Computed values

## LaMgAg intermetallic (P-62m)
r2SCAN results
CIE L*: 82
CIELAB b* (+ yellow, − blue): 5
CIE 1976 a,b chroma: 5

## 54HfO2–46SrO glass (mol%)
r²SCAN+rVV10 results
remark: a learned potential made the glass
ρ: 6.856 g/cm³
Young modulus: 86.098 GPa
average coordination number of the cations: 6.073
bond length averaged over all bonds: 2.310 Å
per-atom formation energy: -3.531 eV atom⁻¹

## yttrium scandium oxide (Y3ScO6) (Ia-3)
r2SCAN results
n(Y 4d) per atom summed over filled states: 1.2
centroid of the occupied Y 4d PDOS (E_VBM = 0): -2.00 eV
n(Sc 3d) per atom summed over filled states: 1.1
centroid of the occupied Sc 3d PDOS (E_VBM = 0): -1.97 eV
n(O 2p) per atom summed over filled states: 5.0
centroid of the occupied O 2p PDOS (E_VBM = 0): -1.45 eV

## P4/nmm HfSiS(001) on P-4m2 CdZnTe2(100) [zincblende (110)]
r²SCAN+rVV10 with HSE06 band edges results
remark: this method failed a lab check: a barrier's change between two metals on one substrate
electron Schottky barrier: 0.83 eV
hole Schottky barrier: 0.70 eV

## lanthanum rhodium oxide (La3RhO6) (R-3), conduction electrons
r²SCAN + SOC results
remark: The electrons are so heavy that they may hop rather than move in bands, which the calculation assumes
thermoelectric power (TEP) at 300 K with doping of 1e+18 per cubic centimetre: -788 uV/K
thermoelectric power (TEP) at 300 K with doping of 1e+19 per cubic centimetre: -589 uV/K
thermoelectric power (TEP) at 300 K with doping of 1e+20 per cubic centimetre: -391 uV/K
thermoelectric power (TEP) at 300 K with doping of 1e+21 per cubic centimetre: -191 uV/K

## BiIn2GaS6 (C2/c)
r²SCAN+rVV10 shifted to the HSE06 gap results
calculated optical absorption onset relative to E_g: 0.55 eV
direct-transition absorption onset at α = 10 × 10⁴ cm⁻¹: 2.96 eV
direct-transition absorption coefficient α(589 nm): 0.00 per μm
ideal solar cell efficiency η (thickness L = 0.5 μm, direct absorption): 7.4 %

## calcium yttrium beryllium oxide (CaY2BeO5) (Pna2_1), (210) facet
r2SCAN results
surface energy: 1.42 J/m2

## Au3SbS3 (R3c), at 600 K
r2SCAN results
κ_L ∥ a (within one 100 nm grain): 0.40 W m⁻¹ K⁻¹
single-grain lattice thermal conductivity κ_l (b axis, 100 nm grain): 0.40 W m⁻¹ K⁻¹
intragrain lattice thermal conductivity along c for a grain size of 100 nm: 0.56 W m⁻¹ K⁻¹

## C9H13NOS2 (P2_1/m)
r²SCAN+rVV10 results
bulk/shear modulus ratio: 2.11
longitudinal sound velocity v_L: 3.58 km s⁻¹
shear wave velocity: 1.93 km s⁻¹
average sound velocity: 2.15 km s⁻¹
Debye temperature T_D: 305 K
minimal lattice thermal conductivity (k_min): 0.94 W m⁻¹ K⁻¹

## L-SbOF (Pnma)
r²SCAN+rVV10 results
average Sb vibrational frequency ω_av: 161 1/cm
average O vibrational frequency ω_av: 428 1/cm
average F vibrational frequency ω_av: 255 1/cm

## lead nickel tungstate (Fm-3m)
HSE06 results
largest absolute integrated magnetization in any Ni atomic sphere: 1.74 μB

## In2S3 (R-3m)
r²SCAN+rVV10 results
E_form: -0.81 eV atom⁻¹
experiment: In2S3 (I41/amd): formation enthalpy = -85 kcal/mol (298 K)

## Ba3GeO5 (R3m)
r2SCAN results
mass density: 5.35 g/cm³
experiment: Ba3GeO5 (tetragonal): density = 5.79 g/cm³

## Li3Pm2SmS6 (C2/m)
r2SCAN results
conduction-band density-of-states effective mass: 1.2 m_e
effective conduction band density of states (300 K): 3.2e+19 per cm³
energy offset of the second conduction band from the first: 0.59 eV
hole effective mass m_h*: 0.96 m_e
m_h* (DOS): 2.1 m_e
effective DOS N_v (T = 300 K): 7.7e+19 per cm³

## Rh5PdAl4 intermetallic (P4/mmm)
r2SCAN results
V_zz at the Pd nucleus: -1.56 ×10²¹ V/m²
EFG asymmetry (Pd): 0.00
unsigned quadrupole coupling constant (QCC) of Pd: 24.9 MHz
highest-frequency Pd NQR line: 7.48 MHz

## Ho2Fe2Si2C (C2/m)
r2SCAN results
E_form: -0.64 eV atom⁻¹

## Ga (Immm), no spin
r2SCAN results
cell volume per atom: 20.3 Å3/atom
experiment: Ga (Cmcm): volume = 18.68 Å³/atom (257 K, diffraction)

## titanium gallium carbide (Ti4GaC2) (Cmcm)
r2SCAN results
unscreened free-electron (Drude) plasma energy: 3.38 eV
minimum unscreened plasma energy over polarizations: 2.65 eV
lowest plasmon excitation energy: 18.85 eV
percentage of solar radiation absorbed by an opaque slab: 49 %
VLT (10 nm film): 24 %
spectral width of the indefinite-permittivity range: 0.00 eV

## zirconium selenide (Zr2Se3) (C2/m)
r2SCAN results
n(Zr 4d) per atom summed over filled states: 3.0
n(Se 4p) per atom summed over filled states: 4.5
occupied Se 4p band centre relative to E_F: -4.19 eV

## strontium calcium copper fluoride (SrCaCuF6) (C2/c)
r²SCAN+U results
energy above hull (E_hull): 96 meV per atom
mass density: 3.65 g/cm³

## Ba3Au4Ga4 (Immm)
r2SCAN results
unscreened free-electron (Drude) plasma energy: 3.65 eV
minimum unscreened plasma energy over polarizations: 2.68 eV
lowest plasmon excitation energy: 10.46 eV
−Re(ε)/Im(ε) at a wavelength of 633 nm: 0.63
percentage of solar radiation absorbed by an opaque slab: 36 %
VLT (10 nm film): 35 %

## silver orthoperiodate (R-3c)
r2SCAN results
effective mass of holes in the a–b plane: 3.2 m_e
hole eff. mass (c direction): 2.3 m_e

## barium metasilicate (P2_12_12_1), missing Si atom (VSi)
HSE06 results
ZPL for capture of a valence-band hole (initial charge state -2): 3.40 eV
d_FC (hole capture, initial charge state -2): 2.00 eV
vertical emission energy for radiative hole capture by the -2 state: 1.40 eV
emission linewidth at 300 K for hole capture by the -2 charge state: 0.88 eV

## BiMnVO5 (P-1), at 300 K
r²SCAN+U results
κ_L ∥ a (within one 100 nm grain): 2.2 W m⁻¹ K⁻¹
single-grain lattice thermal conductivity κ_l (b axis, 100 nm grain): 2.2 W m⁻¹ K⁻¹
intragrain lattice thermal conductivity along c for a grain size of 100 nm: 2.5 W m⁻¹ K⁻¹

## hafnium tin sulfide (HfSnS3) (Pnma), Sn-on-S antisite (SnS), site 4c at 0.17 0.25 0.49
r²SCAN+rVV10 with HSE06 band edges results
remark: further charges may be stable
(+1/−1) defect level above the top of the valence band: 1.04 eV
(+1/−1) defect level below the bottom of the conduction band: 0.63 eV
(−1/−2) defect level above the top of the valence band: 1.29 eV
(−1/−2) defect level below the bottom of the conduction band: 0.38 eV

## BaAg2SiS4 (I222)
HSE06 results
ε_inf: 5.31
index of refraction: 2.30
birefringence: 0.152
electronic zero-frequency reflectivity R(0): 0.156
clamped-ion polarisability: 26.1 Å³ per formula unit

## SrCoNiAs2 (I-4m2)
r2SCAN results
mean Sr Bader volume: 18.4 Å^3
mean Co Bader volume: 13.2 Å^3
mean Ni Bader volume: 13.4 Å^3
mean As Bader volume: 23.2 Å^3

## calcium silver aluminum fluoride (CaAgAlF6) (P-31c), conduction electrons
HSE06 + SOC results
highest power factor normalised by the relaxation time at 300 K: 3.2 ×10¹⁰ W/(m K² s)
highest power factor normalised by the relaxation time at 600 K: 9.2 ×10¹⁰ W/(m K² s)

## lanthanum silver selenide (La5AgSe8) (I-4)
r²SCAN + SOC results
undoped conductivity σ divided by scattering time τ at 900 K: 0.00020 ×10¹⁸ per Ω m s

## CdAuF5 (P-1)
PBEsol results
hole conductivity effective mass (directional harmonic mean): 1.967 m_e

## AuCu2InSn4 intermetallic (P-3m1)
AM05 results
remark: doubtful: it includes the strain energy of another functional's geometry
E_form: -0.05 eV atom⁻¹

## Al5Cd intermetallic (Pmma)
r2SCAN results
calculated energy band gap: 0.00 eV